Simulation summary

At the r²SCAN level, the (10-12) facet of CaY3CuAu3GaSi3 (P63/mmc) shows a surface energy of 1.24 J/m².

According to HSE06, Sn3Mg3Se5Te (P3m1) has a theoretical smallest direct gap of 1.672 eV and a hole mass (harmonic mean over directions) of 1.360 m_e.

Measurements on KSbS2 (monoclinic, C2/c) find a density of 3.26 g/cm³ (X-ray density). According to r²SCAN+rVV10, KSbS2 (P2/c) has an energy above hull of 0.0 meV/atom, a cohesive energy of 3.33 eV/atom, a density of 3.29 g/cm³ and a formation energy with spin-orbit coupling of -0.860 eV/atom.

According to r²SCAN, α-Al2O3 (R-3c) has a theoretical Kane energy of the transition across the least direct gap of 4.59 eV.

According to r²SCAN with HSE06 band edges, the point defect Mg_Na in NaCuTiS3 (Pnma) (optimal growth conditions for forming the defect) (remark: further charges may be stable) has a formation energy with Fermi level in mid gap of 0.58 eV.

At the HSE06 level, RbKMnF4 (I4mm) shows a sizes of the largest moments within atomic spheres (Mn) of 4.24 μB.

At the r²SCAN level, In2GaF6 (C2/m) shows a unscreened plasma energy of free electrons of 3.02 eV, a least unscreened plasma energy over polarisations of 0.42 eV, a lowest plasmon of 3.03 eV, an interband onset of 7.29 eV, a width of clear window above plasmon of 4.27 eV and a sunlight absorbed by an opaque piece of 66 %.

At the r²SCAN + SOC level, Y2SnTe4 (C2/m) (remark: The undoped crystal's own electrons and holes change the coefficient by 10 μV/K or more up to 10¹⁸ per cm³ at 600 K and up to 10¹⁹ at 900 K, and the second set's often at heavier doping and lower temperature too. Those values, of which some even have their sign reversed, hang on the gap, and on giving electrons and holes the same relaxation time. r2SCAN usually makes a gap too narrow. HSE06 gives these bands a gap of 0.77 eV) shows a undoped Seebeck coefficient (best conducting, 300 K) of -482 μV/K, a undoped Seebeck coefficient (best conducting, 600 K) of -288 μV/K, a undoped Seebeck coefficient (best conducting, 900 K) of -221 μV/K, a undoped Seebeck coefficient (second, 300 K) of -69 μV/K, a undoped Seebeck coefficient (second, 600 K) of -166 μV/K and a undoped Seebeck coefficient (second, 900 K) of -92 μV/K.

At the MACE-MPA-0 (machine-learned potential) level, ZrCrP (Pnma) shows a formation energy of -0.91 eV per atom.

At the r²SCAN level, Zr3Ga7 (C2/m) shows a states at the Fermi level of 0.39 per eV per atom.

According to r²SCAN+rVV10, AsS2 (P21) has a mean on site force constant (As) of 166 N/m and a mean on site force constant (S) of 139 N/m.

At the GGA-PBEsol level, ordered BeSn0.5Si0.5P2 (I-4) (biaxially strained by +1% in the (001) plane) shows an energy relative to the unstrained cell of 1.713 meV/atom and a mean in-plane stress, positive in tension of 1.510 GPa.

At the r²SCAN level, ScAlWO6 (P-31c) shows a rms displacement along one axis at 0 K (Sc) of 0.043 Å, a rms displacement along one axis at 0 K (Al) of 0.044 Å, a rms displacement along one axis at 0 K (W) of 0.027 Å and a rms displacement along one axis at 0 K (O) of 0.052 Å.

At the r²SCAN+D3(BJ) level, C8H8O2Te2 (P-1) shows a theoretical band gap of 0.28 eV.

According to HSE06 + SOC, electron transport in Tl2O (R-3m) has a highest power factor over relaxation time (300 K) of 14 ×10¹⁰ W/(m K² s), a highest power factor over relaxation time (600 K) of 39 ×10¹⁰ W/(m K² s) and a highest power factor over relaxation time (900 K) of 70 ×10¹⁰ W/(m K² s).

According to HSE06, La6Sb2Se3S (C2/m) has a theoretical band gap with spin-orbit coupling of 0.00 eV.

At the r²SCAN level, YPd4ZnAl2 (R-3m) shows a resistivity times mean free path along worst axis of 20.1 ×10⁻¹⁶ Ω m².

At the r²SCAN+rVV10 level, the (110) facet of Sc5Pd4Zn (P4/mmm) (9.2 Å thick film) shows a work function of 3.70 eV.

According to r²SCAN+rVV10, Rb2P2S6 (Immm) has a rms displacement at 298 K (S, a) of 0.156 Å, a rms displacement at 298 K (S, b) of 0.173 Å and a rms displacement at 298 K (S, c) of 0.153 Å.

According to r²SCAN+U, Mg4W2O9 (C2/c) has a vibrational free energy (50 K) of 72 meV/atom, a vibrational free energy (100 K) of 71 meV/atom, a vibrational free energy (200 K) of 64 meV/atom, a vibrational free energy (298 K) of 50 meV/atom, a vibrational free energy (600 K) of -28 meV/atom and a vibrational free energy (1000 K) of -185 meV/atom.

At the r²SCAN level, the point defect V_Ga^0 in MnGa3 (P42/mnm) (Ga-rich chemical potential, lattice site 4c, frac. coords. [0, 0.5, 0]) shows a unrelaxed formation energy of 1.36 eV and a change of net moment of 1.7 μB.

According to r²SCAN, ZrNi4Au (F-43m) has an elastic constant (C11) of 314 GPa, an elastic constant (C12) of 146 GPa and an elastic constant (C44) of 105 GPa.

As measured, YNiGa2 (Cmcm) has a volume of 17.18 Å³/atom (diffraction). According to r²SCAN, YNiGa2 (Cmcm) has a volume of 17.1 Å³ per atom.

At the BLYP level, Ni2In3 (P-3m1) (+1% biaxial strain in the (11-20) plane) shows a density of states within about 0.2 eV of the Fermi level of 0.335 states/eV per atom.

According to a model fitted to full electron-phonon transport (PBEsol, on bands fitted to HSE06's), SnSe2 (R-3m) has a best power factor with electrons, as a mean over directions, by a model fitted to full matrix elements of 11 μW/(cm K²).

According to RPBE, ZnSO4·7H2O (P212121) has a volume of 10.1 Å³ per atom.

At the r²SCAN+U level, ScWO3 (R-3) shows a formation energy of -2.73 eV per atom.

According to r²SCAN + SOC, holes in Na2TiO3 (C2/c) has a Seebeck coefficient at 300 K (doping 1e+18 per cm³) of 658 μV/K, a Seebeck coefficient at 300 K (doping 1e+19 per cm³) of 461 μV/K, a Seebeck coefficient at 300 K (doping 1e+20 per cm³) of 277 μV/K and a Seebeck coefficient at 300 K (doping 1e+21 per cm³) of 145 μV/K.

At the r²SCAN+rVV10 level, Cu2MoSe4 (I-42m) shows a bulk over shear modulus of 1.52, a longitudinal sound speed of 3.20 km/s, a transverse sound speed of 1.89 km/s, a mean sound speed of 2.10 km/s, a Debye temperature of 219 K and a minimum lattice thermal conductivity of 0.48 W/(m K).

At the r²SCAN+rVV10 level, CuMg2V2O8 (P21/c) shows a bulk modulus of 117 GPa.

According to r²SCAN+rVV10 shifted to the HSE06 gap, SiAsTe3 (R-3) has a theoretical onset above band gap of 0.26 eV, an onset of direct absorption at 10 per μm of 1.58 eV, a direct absorption at 589 nm of 46 per μm and an efficiency of an ideal solar cell 0.5 μm thick by direct absorption of 25.4 %.

At the r²SCAN level, Cs2KEuF6 (Fm-3m) shows a site moments (Eu) of 5.87 μB.